Calculated properties

We ran DFT-r2SCAN on CsAgH$_{2}$ (I4/mcm) and found that its formation energy from the elements is -0.1 eV per atom.

We ran DFT-r2SCAN on VTa$_{3}$N$_{4}$ (P-6m2) and found that its formation energy from the elements is -1.3 eV per atom.

We ran r2SCAN+rVV10 on TlCdICl2 (C2/c) and found that its formation energy from the elements is -1.1 eV per atom.

We ran DFT-r2SCAN on K$_{2}$Zn(SO$_{3}$)$_{2}$ (R-3m) and found that its formation energy from the elements is -1.6 eV per atom.

We ran DFT-r2SCAN on MgAu$_{2}$P$_{4}$ (I4$_{1}$/a) and found that its formation energy from the elements is -0.2 eV per atom.

When ordered Sn$_{0.5}$Ge$_{0.5}$Te (Cm) is calculated with PET-MAD-S 1.6 (machine-learned potential), the formation energy from the elements is -0.1 eV per atom.

When Nb$_{4}$FeRu$_{3}$Sb$_{4}$ (P-43m) is calculated with DFT-PBEsol, the formation energy from the elements is -0.4 eV per atom.

When LiMnN (P4/nmm) is calculated with DFT-r2SCAN, the formation energy from the elements is -0.5 eV per atom.

We ran DFT-PBE on NaLa2FeO6 (P21/c) and found that its formation energy from the elements is -2.4 eV per atom.

We ran DFT-r2SCAN on ordered Nb$_{3}$Ga$_{0.5}$Al$_{0.5}$ (Pm-3) and found that its formation energy from the elements is -0.2 eV per atom.

We ran DFT-PBE on K$_{2}$MnCrSe$_{4}$ (I-4) and found that its formation energy from the elements is -0.7 eV per atom.

We ran r2SCAN+rVV10 on CsNbI$_{3}$ (P6$_{3}$/mmc) and found that its formation energy from the elements is -1.0 eV per atom.

When GeSi$_{2}$O$_{6}$ (P3$_{1}$) is calculated with DFT-r2SCAN, the formation energy from the elements is -2.6 eV per atom.

We ran DFT-PBEsol on W$_{2}$NiB$_{2}$ (Immm) and found that its formation energy from the elements is -0.5 eV per atom.

When RbBaH$_{3}$ (R-3) is calculated with r2SCAN+rVV10, the formation energy from the elements is -0.4 eV per atom.

We ran PET-OMAD-S+D3(BJ) (machine-learned potential) on Ga4AlAs3Sb2 (Cm) and found that its formation energy from the elements is -0.2 eV per atom.

When BaZnSi (P4/nmm) is calculated with DFT-r2SCAN, the formation energy from the elements is -0.4 eV per atom.

We ran DFT-r2SCAN on MgHg5Cd2 (Amm2) (no spin) and found that its formation energy from the elements is 0.0 eV per atom.

We ran DFT-PBEsol on CaIn$_{2}$ (P6$_{3}$/mmc) and found that its formation energy from the elements is -0.5 eV per atom.

When moctezumite (PbUTe$_{2}$O$_{8}$) is calculated with r2SCAN+rVV10, the formation energy from the elements is -1.9 eV per atom.

We ran r2SCAN+rVV10 on Li2Bi (Cmcm) and found that its formation energy from the elements is -0.5 eV per atom.

In experiments on FeSe2 (Pnnm), the formation enthalpy is -109 kJ/mol (at 298 K). When marcasite-type FeSe$_{2}$ is calculated with PET-OMat-S+D3(BJ) (machine-learned potential), the formation energy from the elements is -0.5 eV per atom.

When CaW7Ir2 (P4/mmm) is calculated with DFT-PBE, the formation energy from the elements is 0.0 eV per atom.

We ran rev-vdW-DF2 on Ca$_{2}$Cu$_{3}$O$_{5}$ (Cmmm) and found that its formation energy from the elements is -1.7 eV per atom.